LiAl (Fd-3m, Z = 8) | experimental | unit cell volume 257.3 Å³
TbMg3 (Fm-3m, Z = 4, diffraction) | experimental | unit cell volume 388.4 Å³
C14H6AgN7O3 (Cm, 62 atoms per cell, 160 K, diffraction) | experimental | unit cell volume 765.2 Å³
Tl2Hg3S4 (C2/c, 36 atoms per cell, 293 K, diffraction) | experimental | unit cell volume 902.4 Å³
NbFe2 (C14, P63/mmc, Z = 4) | experimental | unit cell volume 160.5 Å³
Ta2B (CuAl2 type, I4/mcm, Z = 4, composition also given as Ta2.4B) | experimental | unit cell volume 162.5 Å³
LaVO4 (P21/c, 24 atoms per cell, 293 K, diffraction) | experimental | unit cell volume 333.6 Å³
PtGa2 (C1 (fluorite or antifluorite type), Fm-3m, 12 atoms per cell) | experimental | unit cell volume 206.4 Å³
KAgO (I4/mmm, Z = 8, diffraction) | experimental | unit cell volume 537.6 Å³
CoSi2 (CaF2 structure, Fm-3m, Z = 4, 298 K) | experimental | unit cell volume 153.6 Å³
SiO2 (P42/mnm, 6 atoms per cell, diffraction) | experimental | unit cell volume 46.51 Å³
KAlSiO4 (trigonal kalsilite, stuffed tridymite type, P31c, Z = 2, diffraction) | experimental | unit cell volume 200.8 Å³
Ca5Pb3 (Pb3Ca5 type (hP48), P63mc, Z = 6) | experimental | unit cell volume 1606 Å³
WP2 (Cmc21, Z = 4, 295 K, X-ray diffraction) | experimental | unit cell volume 176 Å³
Y5Sn3 (P63/mcm, 16 atoms per cell, precipitate in Ti alloy) | experimental | unit cell volume 448.6 Å³
Sm3RuO7 (Pna21, Z = 8, 150 K, diffraction) | experimental | unit cell volume 1168 Å³